Simulation summary

[DFT-LDA] L21 AlHfPd2, pressure: 16 GPa (remark: without LO-TO splitting): maximum zone-center phonon frequency (no LO-TO splitting) = 284 cm⁻¹
[DFT (PBEsol)] inverse perovskite CInTi3 (remark: without LO-TO splitting): maximum zone-center phonon frequency (no LO-TO splitting) = 661 cm⁻¹
[r²SCAN+rVV10] PdTeIBr in P-1 (remark: without LO-TO splitting): maximum zone-center phonon frequency (no LO-TO splitting) = 210 cm⁻¹
[r²SCAN+rVV10] K2Na2S3Se3 in P1 (remark: without LO-TO splitting): maximum zone-center phonon frequency (no LO-TO splitting) = 373 cm⁻¹
[r2SCAN meta-GGA] BaH6Na2Os in F-43m (remark: without LO-TO splitting): maximum zone-center phonon frequency (no LO-TO splitting) = 1957 cm⁻¹
[PET-MAD-S 1.6 (machine-learned potential)] GaN2Y in P-4m2 (remark: without LO-TO splitting): maximum zone-center phonon frequency (no LO-TO splitting) = 615 cm⁻¹
[PET-OMAD-S (machine-learned potential)] CuH3K in I4/mcm (remark: without LO-TO splitting): maximum zone-center phonon frequency (no LO-TO splitting) = 1561 cm⁻¹
[r2SCAN meta-GGA] Cs2F6GaLi in R3m (remark: without LO-TO splitting): maximum zone-center phonon frequency (no LO-TO splitting) = 514 cm⁻¹
[DFT (PBE)] cubic BaO3Sn (remark: without LO-TO splitting): maximum zone-center phonon frequency (no LO-TO splitting) = 581 cm⁻¹; vs experimental value: highest zone-centre phonon = 723 cm⁻¹ (cubic perovskite, single crystal, LO3 mode, flux-grown, far-IR spectroscopy)
[r²SCAN+rVV10] CdAuSeCl in C2/m (remark: without LO-TO splitting): maximum zone-center phonon frequency (no LO-TO splitting) = 248 cm⁻¹
[PET-OMAD-S (machine-learned potential)] HgSSe2Zn2 in I-4m2 (remark: without LO-TO splitting): maximum zone-center phonon frequency (no LO-TO splitting) = 278 cm⁻¹
[r²SCAN+rVV10] Br2ClPbTl in Cmcm (remark: without LO-TO splitting): maximum zone-center phonon frequency (no LO-TO splitting) = 221 cm⁻¹
[r²SCAN+rVV10] Cs2ZnBr4 in Pnma (remark: without LO-TO splitting): maximum zone-center phonon frequency (no LO-TO splitting) = 230 cm⁻¹
[SevenNet-0+D3(BJ) (machine-learned potential)] Al2GaInO6 in P-6m2 (remark: without LO-TO splitting): maximum zone-center phonon frequency (no LO-TO splitting) = 834 cm⁻¹
[r²SCAN+rVV10] Al2BePo4 in I-4 (remark: without LO-TO splitting): maximum zone-center phonon frequency (no LO-TO splitting) = 431 cm⁻¹
[DFT (PBEsol)] NaCl-type HLi (remark: without LO-TO splitting): maximum zone-center phonon frequency (no LO-TO splitting) = 622 cm⁻¹; vs experimental value: highest zone-centre phonon = 592 cm⁻¹ (zone-centre TO phonon)
[PET-OMat-S (machine-learned potential)] tetragonal C2La in I4/mmm (remark: without LO-TO splitting): maximum zone-center phonon frequency (no LO-TO splitting) = 1645 cm⁻¹
[RPBE] layered CoLiO2, (0001) in-plane biaxial strain of -0.75% (remark: without LO-TO splitting): maximum zone-center phonon frequency (no LO-TO splitting) = 567 cm⁻¹; vs experimental value: unstrained CoLiO2 (rhombohedral layered, R-3m): highest zone-centre phonon = 595 cm⁻¹ (Raman spectroscopy)
[MACE-MPA-0 (machine-learned potential)] NbSiZr in P3m1 (remark: without LO-TO splitting): maximum zone-center phonon frequency (no LO-TO splitting) = 337 cm⁻¹
[PET-OMat-S (machine-learned potential)] Ge2N4Sn in Pm (remark: without LO-TO splitting): maximum zone-center phonon frequency (no LO-TO splitting) = 842 cm⁻¹
[PET-OMAD-S (machine-learned potential)] NaCl-type BrK (remark: without LO-TO splitting): maximum zone-center phonon frequency (no LO-TO splitting) = 109 cm⁻¹; vs experimental value: BrK (Fm-3m): highest zone-centre phonon = 115 cm⁻¹ (film, far-infrared transmission)
[MACE-MPA-0 (machine-learned potential)] C2GeW in R3m (remark: without LO-TO splitting): maximum zone-center phonon frequency (no LO-TO splitting) = 571 cm⁻¹
[DFT (PBEsol)] rhombohedral N3Na, initial space group R3m (remark: without LO-TO splitting): maximum zone-center phonon frequency (no LO-TO splitting) = 2214 cm⁻¹
[PET-OMAD-S (machine-learned potential)] AlIn2P3 in I-4m2 (remark: without LO-TO splitting): maximum zone-center phonon frequency (no LO-TO splitting) = 404 cm⁻¹